DFT results

MnPd4Au2 (space group P1) / DFT-r2SCAN / shortest Mn–Pd bond length: 2.70 Å / shortest Pd–Au bond length: 2.74 Å
GaAl2P3 (space group P3m1) / HSEsol / computed band gap: 2.15 eV
Ti3Al (space group Pmmn), (100) surface, 9.2 Å film / DFT-r2SCAN / density of states N(E) averaged over approximately EF ± 0.2 eV: 1.152 states/eV per atom
low-temperature monoclinic barium bismuth oxide (space group P2_1/c), Bi vacancy defect (VBi), 2d site at (0.5, 0, 0.5), at the chemical potential limit giving the lowest defect formation energy / r2SCAN with HSE06 band edges (remark: further charges may be stable) / defect formation energy E^f for a mid-gap Fermi level: 1.42 eV
ordered Hg0.75Zn0.25Te (space group I-42m) / r2SCAN+rVV10 / Fermi-level DOS including spin-orbit effects: 0.00 per eV per atom
CuHg2GaS4 (space group I-4), at 300 K / DFT-r2SCAN / phonon thermal conductivity (κph): 0.93 W/(m K) / isotopically pure lattice thermal conductivity: 0.94 W/(m K) / κph with boundary scattering for 100 nm grains: 0.66 W/(m K) / lattice thermal diffusivity αL: 0.54 mm²/s / constant-volume volumetric heat capacity ρc_v: 1.74 MJ/(m³ K) / heat-capacity-weighted anharmonic linewidth (% of frequency): 3.7
ZrOTe (space group P4/nmm), Pm on Zr's site, in the growth that favours it most / r2SCAN+rVV10 with HSE06 band edges / E_f(q = 0, EF = E_VBM): 1.00 eV / E_f(q = -1, EF = E_VBM): 1.02 eV
Zr3GaC2 (space group P6_3/mmc), dilute Al solute / DFT-r2SCAN (remark: it replaces Ga; with a chemical potential of -0.84 eV for the replaced atom) / solution enthalpy referenced to the pure solute element: -0.43 eV
URh2Si2 (space group I4/mmm) / PET-OMat-S (machine-learned potential) / formation energy: -0.82 eV atom⁻¹
CaMg8 (space group I4/mmm), Li substituting for Mg (next to 1 Ca and 11 Mg), 1 in 24 / DFT-PBEsol / substitution energy: -0.02 eV
Ca4Zn2N2BiSb (space group P4/mmm), sheared by +4.5% between the [001] and [110] axes / TM / density of states N(E) averaged over approximately EF ± 0.2 eV: 0.097 states/eV per atom / energy relative to the unstrained structure: 7.859 meV/atom / stress in shear: 2.784 GPa
YAuGa (space group C2/m) / DFT-r2SCAN / σ_abs/V for a small spherical nanoparticle in water at λ = 400–700 nm: 21 μm²/μm³ / σ_abs/V for a small spherical nanoparticle in water at λ = 700–1350 nm: 5.5 μm²/μm³
ZnAl2Zr7N11 (space group P31m), wavelength: 555, thickness: 200 / DFT-r2SCAN / b* color value (+ yellow, − blue): -8 / chroma C*: 10 / solar absorption efficiency of a flat surface: 60 % / visible light transmittance of a film 200 nm thick: 4 % / bandwidth of hyperbolic dispersion: 0.00 eV / absolute reflectance anisotropy between polarizations at 555 nm: 1 points
Ba2GdInSe5 (space group Cmc21), on the r2SCAN+rVV10 structure / r2SCAN0 / computed minimum vertical gap between the valence and conduction bands: 2.94 eV; vs experiment: band gap 2.24 eV (diffuse reflectance)
Ag2CdSnSe2S2 (space group Fmm2), N on Se's site / DD-RSH-CAM / acceptor level (0/1-) above Ev: 0.67 eV / acceptor level (0/1-) below Ec: 0.54 eV
Cs2ScBr5 (space group I4mm) / r2SCAN+rVV10 / V/N: 39.6 Å^3/atom
RuRh4Ni5 (space group P3m1), +1.5% biaxial strain parallel to (0001) / DFT-PBEsol / density of states N(E) averaged over approximately EF ± 0.2 eV: 1.694 states/eV per atom / spin polarisation in the vicinity of the Fermi level: -33.82 % / maximum local spin moment: 0.788 Bohr magnetons / energy relative to the unstrained structure: 7.507 meV/atom / mean in-plane stress σ∥ (positive = tensile): 6.298 GPa
RaSc2F8 (space group C2) / DFT-r2SCAN / shortest Sc–F bond length: 1.96 Å / shortest Ra–F bond length: 2.75 Å
WZnAl2 (space group I-4m2), +2% biaxial strain in the (001) plane, other dimensions held / DFT-r2SCAN / density of states N(E) averaged over approximately EF ± 0.2 eV: 0.129 states/eV per atom / energy relative to the unstrained structure: 14.18 meV/atom / mean in-plane stress σ∥ (positive = tensile): 7.457 GPa
Sr2AgIrO6 (space group P-1) / DFT-r2SCAN / shear modulus of elasticity: 27.4 GPa / Young's modulus of elasticity: 75.2 GPa / Poisson ratio: 0.37 / crystal density: 6.91 g/cm^3 / K: 92.2 GPa / universal elastic anisotropy index: 3.3
Sc4NiPd2Ag (space group R-3m) / DFT-r2SCAN / N_3d(EF) of Sc in states/(eV·Sc atom): 0.69 / N_3d(EF) of Ni in states/(eV·Ni atom): 0.52 / N_4d(EF) of Pd in states/(eV·Pd atom): 0.18 / N_4d(EF) of Ag in states/(eV·Ag atom): 0.054
Ti3Ir2Zn2 (space group Cmmm) / DFT-r2SCAN / Zn–Zn nearest-neighbor distance: 2.35 Å / shortest Ir–Zn bond length: 2.61 Å / Ti–Ti nearest-neighbor distance: 2.70 Å
zircon-type scandium orthovanadate / DD-RSH-CAM / computed DD-RSH-CAM Eg(min. direct) − Eg(fundamental): 0.00 eV
glaserite-type thallous molybdate (space group P-3m1) / DFT-r2SCAN / V/N: 19.8 Å^3/atom; vs experiment: volume 19.68 Å³/atom (350 K, diffraction)
amorphous Ta55Al25La13Si7 oxide / r2SCAN+rVV10 (remark: a learned potential made the glass) / optical dielectric constant: 3.83 / static permittivity εs: 15.7
Zr4Fe7Si (space group Pnnm) / DFT-r2SCAN / maximum local magnetic moment: 2.74 Bohr magnetons / saturation magnetization: 0.80 T / abs(P(EF)): 20 % / energy gain of the FM state over the most stable alternative spin configuration: 72 meV per magnetic atom
Mg2HgZnSe4 (space group I-42m), Li on Mg's site, in the growth that favours it most / r2SCAN+rVV10 with HSE06 band edges / defect formation energy E^f for a mid-gap Fermi level: 0.35 eV
Sr2ZnIn3 (space group Cm) / DFT-r2SCAN / N_4d(EF) of Sr in states/(eV·Sr atom): 0.33 / N_3d(EF) of Zn in states/(eV·Zn atom): 0.007 / N_5s(EF) of In in states/(eV·In atom): 0.028 / N_5p(EF) of In in states/(eV·In atom): 0.33
La4RuSn2 (space group C2/m) / DFT-r2SCAN / n(Sn 5s) per atom summed over filled states: 1.4 / occupied Sn 5s band center relative to the Fermi level: -7.11 eV / n(Sn 5p) per atom summed over filled states: 2.9 / occupied Sn 5p band center relative to the Fermi level: -1.79 eV
BiInO3 (space group Pna21), at 300 K / DFT-r2SCAN / phonon thermal conductivity (κph): 3.1 W/(m K) / isotopically pure lattice thermal conductivity: 3.1 W/(m K) / κph with boundary scattering for 100 nm grains: 2.1 W/(m K) / lattice thermal diffusivity αL: 1.3 mm²/s / constant-volume volumetric heat capacity ρc_v: 2.46 MJ/(m³ K) / heat-capacity-weighted anharmonic linewidth (% of frequency): 4.0
PtSTe (space group F-43m) / DFT-HSE06 / polycrystalline Poisson's ratio ν (Hill average): 0.281 / isotropic aggregate VP: 3.306 km s⁻¹ / aggregate shear-wave velocity VS: 1.825 km s⁻¹ / ΘD (elastic): 207.1 K
PaHSeBr (space group R3m) / r2SCAN+rVV10 / Pa atomic magnetic moment μ(Pa): 0.74 Bohr magnetons / Se atomic magnetic moment μ(Se): -0.03 Bohr magnetons